{"compound": "Th2AlSi2", "space_group": "Immm, no. 71", "method": "r²SCAN", "lightness (L*)": 81, "a* coordinate in CIELAB color space": 1, "colour coordinate b*": 0.00, "CIELAB chroma": 1}
{"compound": "Sm3Cu3Sb4", "space_group": "I-43d, no. 220", "method": "r²SCAN", "rms atomic displacement of samarium per Cartesian direction at 298 K [Å]": 0.085, "rms atomic displacement of copper per Cartesian direction at 298 K [Å]": 0.089, "rms atomic displacement of antimony per Cartesian direction at 298 K [Å]": 0.076}
{"compound": "Na2BeSe2", "space_group": "Ibam, no. 72", "method": "r²SCAN", "Be NQCC (absolute value) [MHz]": 0.019, "highest-frequency Be NQR line [MHz]": 0.010, "principal EFG component V_zz at the Se site [×10²¹ V/m²]": -10.1, "EFG asymmetry (Se)": 0.11}
{"compound": "HgGaAlTe4", "space_group": "I-4, no. 82", "method": "r²SCAN+rVV10", "minimum Al–Te interatomic distance [Å]": 2.63, "minimum Ga–Te interatomic distance [Å]": 2.64, "minimum Hg–Te interatomic distance [Å]": 2.83}
{"compound": "InAl5As6", "space_group": "C2, no. 5", "method": "r²SCAN", "closest atom–atom distance [Å]": 2.453}
{"compound": "BaAu2SnSeS3", "space_group": "P1, no. 1", "method": "r²SCAN and r²SCAN+rVV10", "maximum Pockels coefficient r_max [pm/V]": 4.65, "(n³r)_max [pm/V]": 73.3, "highest n³r normalized by the relative permittivity in the field direction [pm/V]": 5.76}
{"compound": "Sr3LaCo2Ta2O12", "space_group": "P1, no. 1", "method": "r²SCAN+U", "distance to the convex hull [meV per atom]": 0.0, "D_calc [g/cm3]": 7.05, "formation energy E_f calculated with spin–orbit coupling (SOC) [eV/atom]": -2.983}
{"compound": "C9H16O5", "space_group": "P21", "method": "r²SCAN+rVV10", "average atomic basin volume of carbon from Bader analysis [Å^3]": 7.0, "average atomic basin volume of hydrogen from Bader analysis [Å^3]": 5.7, "average atomic basin volume of oxygen from Bader analysis [Å^3]": 14.3}
{"compound": "InGaWO6", "space_group": "P-31c", "system": "-1% uniaxial strain along [0001]", "method": "PET-MAD-S 1.6 (machine-learned potential)", "V/N [Å³/atom]": 11.3}
{"compound": "orthorhombic Al2Mo3O12", "system": "(010) slab, 4 O termination above Mo and 2 Mo", "method": "r²SCAN", "occupied surface-state energy referenced to the valence band top [eV]": 2.17, "isotropic surface stress f (tensile positive) [N/m]": 0.4}
{"compound": "4H-SiC", "space_group": "P63mc", "system": "Ge on Si's site next to vanadium (V, which isn't a vacancy) on Si's site", "method": "HSE", "remark": "shallow levels aren't counted", "maximum stable defect charge q [e]": 1, "q_min (most negative stable charge) [e]": -1}
{"compound": "Ba2PdPtGa6", "space_group": "R-3m, no. 166", "method": "r²SCAN", "Ba 5p orbital occupancy per atom": 5.9, "mean energy of the filled barium 5p states measured from the Fermi level [eV]": -14.06, "Pd 4d orbital occupancy per atom": 9.2, "mean energy of the filled palladium 4d states measured from the Fermi level [eV]": -4.25, "Pt 5d orbital occupancy per atom": 9.0, "mean energy of the filled platinum 5d states measured from the Fermi level [eV]": -3.74}
{"compound": "Ca2Au4Ga3Al", "space_group": "P-4m2, no. 115", "method": "r²SCAN", "remark": "metallic, and in good metals electrons carry most of the heat", "K/μ": 3.39, "longitudinal acoustic velocity [km s⁻¹]": 3.65, "shear sound velocity [km s⁻¹]": 1.68, "average speed of sound [km s⁻¹]": 1.89, "Θ_D [K]": 207, "minimum lattice thermal conductivity [W/(m·K)]": 0.53}
{"compound": "La3BiO2", "space_group": "I4/mmm, no. 139", "method": "r²SCAN", "density of states at the Fermi level with spin-orbit coupling [per eV per atom]": 0.63}
{"compound": "Li2TiCl6", "space_group": "R-3, no. 148", "method": "SG4", "remark": "doubtful", "electron effective mass m* [mₑ]": 3.33}
{"compound": "CsKNa2Te2", "space_group": "P-3m1, no. 164", "system": "(10-10) slab, 13.9 Å thin film", "method": "HSE", "surface ionization energy [eV]": 4.46}
{"compound": "Mg3(BO3)2", "space_group": "Pnnm", "system": "at 300 K", "method": "r²SCAN", "κ_lat (a axis) [W/(m·K)]": 14, "κ_lat (b axis) [W/(m·K)]": 12, "phonon thermal conductivity parallel to c [W/(m·K)]": 10}
{"compound": "Rb2SeBr4I2", "space_group": "C2/m, no. 12", "method": "BEEF-vdW", "remark": "doubtful", "orientationally averaged effective hole mass (harmonic average) [mₑ]": 1.371}
{"compound": "K2ThCu2S4", "space_group": "C2/m, no. 12", "system": "3 GPa", "method": "r²SCAN", "theoretical band gap [eV]": 1.18, "expt.": "K2ThCu2S4 (C2/m) at ambient pressure: optical gap 2.17 eV (at an unstated temperature, by optical spectroscopy)"}
{"compound": "Mg3SnTe4", "space_group": "I-42m, no. 121", "method": "r²SCAN+rVV10", "bandgap pressure coefficient α_P [meV/GPa]": -86.3, "theoretical change in band gap per unit volumetric strain [eV]": 3.05, "theoretical volume deformation potential of the minimum direct band gap [eV]": 1.50, "bulk modulus of elasticity [GPa]": 35.3}
{"compound": "Tl2Pm2US6", "space_group": "C2/m", "method": "r²SCAN+rVV10", "remark": "4f levels left out", "distance to the convex hull [meV per atom]": 57, "D_calc [g/cm3]": 5.84, "total magnetic moment μ_tot excluding 4f electrons [μB per formula unit]": 0.00}
{"compound": "AlI3Cl4", "space_group": "Pmn21", "method": "r²SCAN+rVV10", "theoretical band gap [eV]": 1.40}
{"compound": "Sc5Te3", "space_group": "P63/mcm, no. 193", "method": "r²SCAN", "rms atomic displacement of scandium per Cartesian direction at 298 K [Å]": 0.095, "rms atomic displacement of tellurium per Cartesian direction at 298 K [Å]": 0.085}
{"compound": "Hf2CoCu", "space_group": "P21/m, no. 11", "method": "r²SCAN", "elastic modulus c46 [GPa]": -4.3}